Calculated properties

Within r²SCAN, NaSrHfSbO₆ (#216) is found to have an energy above hull of 9 meV/atom, a cohesive energy of 5.59 eV/atom, a density of 6.49 g/cm³ and a formation energy with spin-orbit coupling of -2.706 eV/atom.
Sm₆NiBr₁₀ (#2) was studied in r²SCAN+rVV10 (remark: 4f levels left out), where its energy above hull equals 0.0 meV/atom and its density equals 5.41 g/cm³.
Within r²SCAN+rVV10, USn₂Cl₈ (#12) is found to have an energy above hull of 42 meV/atom, a cohesive energy of 3.76 eV/atom, a density of 3.79 g/cm³ and a formation energy with spin-orbit coupling of -1.623 eV/atom.
Within r²SCAN, K₂ZnSnO₄ (#82) is found to have an energy above hull of 26 meV/atom, a cohesive energy of 3.94 eV/atom, a density of 4.10 g/cm³ and a formation energy with spin-orbit coupling of -1.717 eV/atom.
Within r²SCAN+rVV10, C28H30N4NiO8 (P-1) is found to have an energy above hull of 142 meV/atom, a cohesive energy of 5.00 eV/atom and a density of 1.54 g/cm³.
Within r²SCAN, ordered Cs₀.₅K₀.₅BF₄ (#166) is found to have an energy above hull of 1 meV/atom, a cohesive energy of 5.00 eV/atom and a density of 3.08 g/cm³.
Within r²SCAN+rVV10, TlS₂O₆F₂ (#147) is found to have an energy above hull of 52 meV/atom, a cohesive energy of 3.94 eV/atom, a density of 3.92 g/cm³ and a formation energy with spin-orbit coupling of -1.432 eV/atom.
Within r²SCAN+rVV10, Ba₂P₇Br (#11) is found to have an energy above hull of 0.0 meV/atom, a cohesive energy of 4.02 eV/atom and a density of 3.70 g/cm³.
ZnBe₂F₆ (#15) was studied in r²SCAN, where its energy above hull equals 18 meV/atom, its cohesive energy equals 4.77 eV/atom and its density equals 3.29 g/cm³.
Within r²SCAN, ZnBeGe₂N₄ (#82) is found to have an energy above hull of 38 meV/atom, a cohesive energy of 4.54 eV/atom and a density of 5.59 g/cm³.
Ba(H2S)(SH)2 (Pmc21) was studied in r²SCAN+rVV10, where its energy above hull equals 0.0 meV/atom, its cohesive energy equals 3.38 eV/atom and its density equals 2.62 g/cm³.
Within r²SCAN+U, CsCoPdF₆ (#74) is found to have an energy above hull of 18 meV/atom and a density of 4.62 g/cm³.
Within r²SCAN+rVV10, C₁₄H₉BrN₂ (#4) is found to have an energy above hull of 266 meV/atom, a cohesive energy of 5.34 eV/atom and a density of 1.76 g/cm³.
Lu₆NpO₁₂ (#148) was studied in r²SCAN, where its energy above hull equals 0.0 meV/atom, its cohesive energy equals 7.14 eV/atom, its density equals 9.75 g/cm³ and its formation energy with spin-orbit coupling equals -3.759 eV/atom.
Na₂LiPuCl₆ (#146) was studied in r²SCAN+U, where its energy above hull equals 30 meV/atom and its density equals 3.34 g/cm³.
KSr2UO5 (Immm) was studied in r²SCAN+U, where its energy above hull equals 50 meV/atom and its density equals 5.48 g/cm³.
Within r²SCAN+rVV10, W₂MoTe₂S₄ (#156) is found to have an energy above hull of 88 meV/atom, a cohesive energy of 5.08 eV/atom, a density of 7.46 g/cm³ and a formation energy with spin-orbit coupling of -0.605 eV/atom.
BaDy₂Te₄ (#62) was studied in r²SCAN+rVV10 (remark: 4f levels left out), where its energy above hull equals 0.0 meV/atom, its density equals 6.57 g/cm³ and its formation energy with spin-orbit coupling equals -1.824 eV/atom.
Within r²SCAN+rVV10, K₃Sc₂TiTe₆ (#12) is found to have an energy above hull of 9 meV/atom, a cohesive energy of 3.92 eV/atom, a density of 4.50 g/cm³ and a formation energy with spin-orbit coupling of -1.321 eV/atom.
Within r²SCAN+rVV10, Cs₂(C₆HO₄Cl₂)₂(C₆H₂O₄Cl₂)·6H₂O (#2) is found to have an energy above hull of 219 meV/atom, a cohesive energy of 4.73 eV/atom and a density of 2.37 g/cm³.
BaAuSbSe₃ (#11) was studied in r²SCAN+rVV10, where its energy above hull equals 116 meV/atom, its cohesive energy equals 3.68 eV/atom, its density equals 6.97 g/cm³ and its formation energy with spin-orbit coupling equals -0.850 eV/atom.
Within r²SCAN, TiTa₂O₆ (#12) is found to have an energy above hull of 37 meV/atom, a cohesive energy of 7.21 eV/atom, a density of 8.13 g/cm³ and a cohesive energy with spin-orbit coupling of 7.11 eV/atom.
Within r²SCAN, Ti₃Sb₂(PO₄)₆ (#146) is found to have an energy above hull of 70 meV/atom, a cohesive energy of 5.53 eV/atom, a density of 3.41 g/cm³ and a formation energy with spin-orbit coupling of -2.448 eV/atom.
Cs2NpBr2Cl4 (I4/mmm) was studied in r²SCAN+rVV10, where its energy above hull equals 6 meV/atom, its cohesive energy equals 3.87 eV/atom, its density equals 4.40 g/cm³ and its formation energy with spin-orbit coupling equals -2.237 eV/atom.
CrSbBr6 (C2) was studied in r²SCAN+U+rVV10, where its energy above hull equals 27 meV/atom, its density equals 4.46 g/cm³ and its formation energy with spin-orbit coupling equals -0.796 eV/atom.
RbTl₂Np₃O₁₂ (#166) was studied in r²SCAN, where its energy above hull equals 71 meV/atom, its cohesive energy equals 5.24 eV/atom, its density equals 7.21 g/cm³ and its formation energy with spin-orbit coupling equals -2.374 eV/atom.
Th4Cm3O14 (C2/m) was studied in r²SCAN, where its energy above hull equals 21 meV/atom, its cohesive energy equals 7.24 eV/atom, its density equals 10.68 g/cm³, its net moment equals 0.00 μB per formula unit and its formation energy with spin-orbit coupling equals -3.695 eV/atom.
HfFeRhIn (#216) was studied in r²SCAN, where its energy above hull equals 122 meV/atom, its cohesive energy equals 5.14 eV/atom, its density equals 11.46 g/cm³ and its formation energy with spin-orbit coupling equals -0.425 eV/atom.
Within r²SCAN+rVV10, BaO (#176) is found to have an energy above hull of 211 meV/atom, a cohesive energy of 5.16 eV/atom and a density of 4.04 g/cm³. As measured, BaO (Fm-3m) has a cohesive energy of 5.04 eV per atom (with the zero-point motion left in, extrapolated to 0 K, from enthalpies of formation and atomisation). As measured, BaO (cubic, Fm-3m) has a density of 5.992 g/cm³ (single crystal, 298 K).
Within r²SCAN+rVV10, CsRb₂NbTe₄ (#121) is found to have an energy above hull of 49 meV/atom, a cohesive energy of 3.37 eV/atom, a density of 4.35 g/cm³ and a formation energy with spin-orbit coupling of -0.961 eV/atom.
Within r²SCAN, MgCrPuO₆ (#14) is found to have an energy above hull of 191 meV/atom, a cohesive energy of 5.35 eV/atom, a density of 6.45 g/cm³ and a formation energy with spin-orbit coupling of -2.550 eV/atom.
SrCaNF (#160) was studied in r²SCAN, where its energy above hull equals 72 meV/atom, its cohesive energy equals 4.48 eV/atom and its density equals 3.90 g/cm³.